Calculated properties

Task: estimate the DFT-PBEsol result for TaNbN [P31m, trigonal] (remark: without LO-TO splitting).
Answer: highest zone-center phonon frequency 617 cm⁻¹

Q: What does DFT-r2SCAN give for Na2B12H12 [P21/c] (remark: without LO-TO splitting)?
A: The highest zone-center phonon frequency is 2602 cm⁻¹.

Task: estimate the EAM (force field) result for Pd4Au [Immm, orthorhombic] (+1.5% biaxial (010) strain at constant perpendicular cell length) (remark: without LO-TO splitting).
Answer: highest zone-center phonon frequency 180 cm⁻¹

Q: What does r2SCAN+U give for NiP4O11 [P-1] (remark: without LO-TO splitting)?
A: The highest zone-center phonon frequency is 1385 cm⁻¹.

Task: estimate the DFT-PBEsol result for NaPdO6Br [P312, trigonal] (remark: without LO-TO splitting).
Answer: highest zone-center phonon frequency 654 cm⁻¹

Task: estimate the MACE-MPA-0 (machine-learned potential) result for Pb3Ta2O8 [R-3m, rhombohedral] (in the Ba3Ta2O8 lattice) (remark: without LO-TO splitting).
Answer: highest zone-center phonon frequency 837 cm⁻¹

Task: estimate the DFT-PBEsol result for Pb2SeTe [I-42d] (remark: without LO-TO splitting).
Answer: highest zone-center phonon frequency 122 cm⁻¹

Q: What does SevenNet-0 (machine-learned potential) give for ScNi2Si2 [I4/mmm, tetragonal] (remark: without LO-TO splitting)?
A: The highest zone-center phonon frequency is 480 cm⁻¹.

Task: estimate the DFT-r2SCAN result for ilmenite cadmium titanate [R-3, rhombohedral] (remark: without LO-TO splitting).
Answer: highest zone-center phonon frequency 693 cm⁻¹
Experimentally, it has a highest zone-centre phonon of 694 cm⁻¹ (powder, Raman spectroscopy).

Task: estimate the DFT-PBEsol result for PbGeSi [C2/m, monoclinic] (remark: without LO-TO splitting).
Answer: highest zone-center phonon frequency 403 cm⁻¹

Q: What does DFT-PBEsol give for MnCu14Sn [P4/mmm, tetragonal] (remark: without LO-TO splitting)?
A: The highest zone-center phonon frequency is 259 cm⁻¹.

Task: estimate the DFT-r2SCAN result for AuZn5 [P-62m] (-1% biaxial strain in the (0001) plane) (remark: without LO-TO splitting).
Answer: highest zone-center phonon frequency 203 cm⁻¹

Q: What does DFT-r2SCAN give for sodium orthothioborate (Na3BS3) [C2/c, monoclinic] (remark: without LO-TO splitting)?
A: The highest zone-center phonon frequency is 798 cm⁻¹.

Task: estimate the DFT-PBEsol result for Ag4IClBr2 [I-4] (remark: without LO-TO splitting).
Answer: highest zone-center phonon frequency 181 cm⁻¹

Task: estimate the SevenNet-l3i5+D3(BJ) (machine-learned potential) result for Dy2Si2O7 [C2/m] (remark: without LO-TO splitting).
Answer: highest zone-center phonon frequency 1058 cm⁻¹

Task: estimate the r2SCANh result for beryllium nitride (Be3N2) [P63/mmc, hexagonal] (remark: without LO-TO splitting).
Answer: highest zone-center phonon frequency 1135 cm⁻¹

Q: What does PBE0 give for cesium hexaiodostannate double perovskite (remark: without LO-TO splitting)?
A: The highest zone-center phonon frequency is 163 cm⁻¹.

Task: estimate the r2SCAN+D3(BJ) result for magnesium hexafluorotitanate (MgTiF6) [Fm-3m, cubic] (remark: without LO-TO splitting).
Answer: highest zone-center phonon frequency 687 cm⁻¹

Q: What does Stillinger-Weber (force field) give for Cd3STe2 [Imm2, orthorhombic] (-3% biaxial (001) strain at constant perpendicular cell length) (remark: without LO-TO splitting)?
A: The highest zone-center phonon frequency is 366 cm⁻¹.

Q: What does DFT (LDA) give for ordered CdS0.25Se0.5Te0.25 [Pmm2, orthorhombic] (remark: without LO-TO splitting)?
A: The highest zone-center phonon frequency is 269 cm⁻¹.

Q: What does DFT-HSE06 give for NbMoSi2C4 [P3m1, trigonal] (pressurized to 4 GPa) (remark: without LO-TO splitting)?
A: The highest zone-center phonon frequency is 799 cm⁻¹.

Task: estimate the DFT-HSE06 result for ordered HgS0.75Se0.25 [I4/mmm, tetragonal] (in the Cd4S3Se lattice) (remark: without LO-TO splitting).
Answer: highest zone-center phonon frequency 244 cm⁻¹

Task: estimate the DFT-r2SCAN result for calcium indium sulfide (CaIn2S4) [Cccm, orthorhombic] (remark: without LO-TO splitting).
Answer: highest zone-center phonon frequency 376 cm⁻¹

Task: estimate the PET-OMat-S (machine-learned potential) result for Ni4InAl3 [P4/mmm] (remark: without LO-TO splitting).
Answer: highest zone-center phonon frequency 361 cm⁻¹

Task: estimate the PET-MAD-S 1.6 (machine-learned potential) result for KSrHgSb [F-43m, cubic] (remark: without LO-TO splitting).
Answer: highest zone-center phonon frequency 137 cm⁻¹

Q: What does r2SCAN+rVV10 give for YSb3S6 [P21/m, monoclinic] (remark: without LO-TO splitting)?
A: The highest zone-center phonon frequency is 360 cm⁻¹.

Q: What does rVV10+SOC give for MgPdCuGa [F-43m, cubic] (remark: without LO-TO splitting)?
A: The highest zone-center phonon frequency is 264 cm⁻¹.

Q: What does revPBE0 give for BaLaS2F [P4/nmm, tetragonal] (under biaxial strain of -0.5% in the (100) plane) (remark: without LO-TO splitting)?
A: The highest zone-center phonon frequency is 376 cm⁻¹.

Q: What does DFT-r2SCAN give for hexagonal BaAl2O4 [P63] (remark: without LO-TO splitting)?
A: The highest zone-center phonon frequency is 930 cm⁻¹.

Task: estimate the PET-OMat-S+D3(BJ) (machine-learned potential) result for N2S3O2 [C2/c] (at 6 GPa) (remark: without LO-TO splitting).
Answer: highest zone-center phonon frequency 1109 cm⁻¹

Q: What does DFT-HSE06 give for Hf2MoPd [P4/mmm, tetragonal] (remark: without LO-TO splitting)?
A: The highest zone-center phonon frequency is 211 cm⁻¹.

Q: What does r2SCAN+U+rVV10 give for CdCl2-type NiI2 [R-3m] (remark: without LO-TO splitting)?
A: The highest zone-center phonon frequency is 183 cm⁻¹.